formula, symmetry, case, experiment, method, volume [Å³ per atom]
cubic W6RuCo, Pm-3, -, -, optPBE-vdW, 15.4
monoclinic SbP5, Cm, -, -, PET-MAD-S 1.6+D3(BJ) (machine-learned potential), 21.4
orthorhombic Hf2Fe2Al, Cmmm, -, -, r2SCAN meta-GGA, 16.6
monoclinic Na2PuZrTe4, P2/m, -, -, r²SCAN+rVV10, 30.1
RbMnICl6, Cm, -, -, r²SCAN+U+rVV10, 29.3
trigonal mercury selenide (HgSe), P3221, -0.75% uniaxial strain along [1-100], unstrained HgSe (F-43m): volume = 28.15 Å³/atom (diffraction), SevenNet-l3i5 (machine-learned potential), 28.9
monoclinic ordered Ga0.25Sc0.25In0.5N, Cm, -, -, r2SCAN meta-GGA, 11.5
orthorhombic Fe5Ga, Cmmm, +0.8% biaxial strain in the (001) plane, -, DFT (PBEsol), 11.3
orthorhombic Ga5Sb3Se3, Pmm2, -, -, PET-MAD-S 1.6 (machine-learned potential), 28.2
Bi2Se2Te, R3m, +1% biaxial strain in the (0001) plane, unstrained Bi2Se2Te (R-3m): volume = 29.43 Å³/atom (diffraction), GFN1-xTB (tight binding), 27.2
cubic ZnNi3S4, P-43m, -, -, DFT (PBEsol), 15.7
monoclinic strontium carbonate (SrCO3), C2/m, -, SrCO3 (Pnma): volume = 12.84 Å³/atom (diffraction), r2SCAN meta-GGA, 13.5